Computed values

cubic Ni3AgN (Pm-3m) was studied in r²SCAN, where its magnetization equals 0.26 T and its DOS spin polarization at EF equals -54 %.
Within HSE06, orthorhombic SiSe2 (Fdd2) is found to have a calculated minimum vertical gap between the valence and conduction bands of 3.27 eV and a calculated band gap in the presence of spin-orbit coupling of 3.11 eV. When SiSe2 (phase not stated) is measured, the band gap is 2.4 eV.
Within r²SCAN, hexagonal La3MnGaS7 (P6_3) is found to have an average volume per atom of 23.1 Å³/atom. Measurements on La3MnGaS7 (P63) find a volume of 22.68 Å³/atom (diffraction).
Within r²SCAN+rVV10, the (110) surface of monoclinic N2O4 is found to have a surface energy γ of 0.16 J m-2.
Within GW (G0W0 from r²SCAN), MgCdS2 (P-4m2) is found to have a calculated band-gap energy of 3.75 eV.
monoclinic BaSrBi2O2Se3 (Cm) was studied in HSE06, where its average volume per atom equals 25.9 Å³/atom.
Within r²SCAN+rVV10, NaCdSe (P-1) is found to have a main component Vzz of the EFG tensor at Se of 5.50 ×10²¹ V/m² and a ηQ(Se) of 0.57.
Within r²SCAN+U, monoclinic Cs4NpBr7 (C2/m) is found to have a depth of the opposite-spin VBM below the overall VBM of 0.81 eV and an energy of the other spin channel's band edge above the conduction band minimum of 0.82 eV.
Within r²SCAN, orthorhombic Ca2Pt5Si3 (Ibam) is found to have a L* of 78, an a* of 1, a CIELAB yellow-blue coordinate b* of 8 and a CIELAB chroma of 8.
V3Te (I-42m) was studied in HSE06, where its calculated band-gap energy equals 0.00 eV.
Within r²SCAN, triclinic La2Mo2O9 (P1) is found to have an average Bader volume of La of 18.2 Å^3, an average Bader volume of Mo of 10.1 Å^3 and an average Bader volume of O of 14.5 Å^3.
Within r²SCAN, Pt5Cu5B2 (F-43m) is found to have a Fermi-level density of states g(EF) in the presence of SOC of 0.33 per eV per atom and a spin-orbit-corrected cohesive energy E_coh of 4.99 eV/atom.
Sr6SbP3 (P21/m) was studied in HSE06 + SOC, where its thermoelectric power of the undoped crystal at 900 K equals 46 μV/K.
Within r²SCAN, Mn2FeGe3 (Cmmm) is found to have a ρ of 7.14 g/cc, a formation energy with respect to competing phases of 54 meV atom⁻¹, a cohesive energy of 3.87 eV/atom and an electronic DOS g(EF) of 0.38 per eV per atom.
Y3Zn2In (P4/mmm) was studied in r²SCAN, where its main component Vzz of the EFG tensor at Zn equals 0.44 ×10²¹ V/m², its ηQ(Zn) equals 0.00, its absolute value of the nuclear quadrupole coupling constant of zinc equals 1.28 MHz, its highest NQR transition frequency for Zn equals 0.385 MHz, its main component Vzz of the EFG tensor at In equals -9.33 ×10²¹ V/m² and its ηQ(In) equals 0.00.
Within PET-OMat-S (machine-learned potential), monoclinic Zr3Ir2Si4 (C2/m) (remark: without LO-TO splitting) is found to have a top zone-centre optical mode of 444 cm^-1.
Within r²SCAN, tetragonal LaIr2SnAs (P4/nmm) is found to have a Fermi-level density of states g(EF) in the presence of SOC of 0.33 per eV per atom.
Within r²SCAN+rVV10, monoclinic NaBiGeS3 (P2_1/m) is found to have an in-plane electron effective mass of 0.34 m0, an electron DOS effective mass of 0.94 m0, a CB effective density of states at 300 K of 2.3e+19 per cm³, an energy difference between the first and second conduction bands of 0.20 eV, a hole eff. mass of 0.81 m0 and an in-plane hole mass of 0.69 m0.
Within r²SCAN, trigonal TlOs(PO4)2 (P-3) is found to have a mean Bader charge on thallium atoms of 0.88 e, a mean Bader charge on osmium atoms of 2.54 e, a mean Bader charge on phosphorus atoms of 3.87 e and a mean Bader charge on oxygen atoms of -1.40 e.
The F_O-Zr_Hf complex in polar orthorhombic HfO2 (Pca2_1) was studied in HSE06 (remark: some electrons of F_O–Zr_Hf(-3) may be the host's own; shallow levels aren't counted), where its most negative stable charge state equals -3 e.
monoclinic KTlSnSe2 (C2/m) was studied in r²SCAN+rVV10, where its mean Bader charge on potassium atoms equals 0.80 e, its mean Bader charge on thallium atoms equals 0.47 e, its mean Bader charge on tin atoms equals 0.70 e and its mean Bader charge on selenium atoms equals -0.99 e.
Within r²SCAN, LaAg3Zn (I4mm) is found to have a nearest-neighbour Ag–Zn distance of 2.59 Å and a nearest-neighbour La–Ag distance of 3.27 Å.
orthorhombic Rh3AsP (I2_12_12_1) (biaxial ε∥ = +1.6%, (100) plane) was studied in PBEsol+DMFT, where its maximum PM-phase persistent d-shell moment equals 0.072 Bohr magnetons, its highest instantaneous on-site magnetic moment of the d electrons equals 1.185 Bohr magnetons and its mass enhancement m*/m equals 1.108.
Within r²SCAN, rhombohedral ScAl7O12 (R3c) is found to have a heat of formation of -3.33 eV/atom.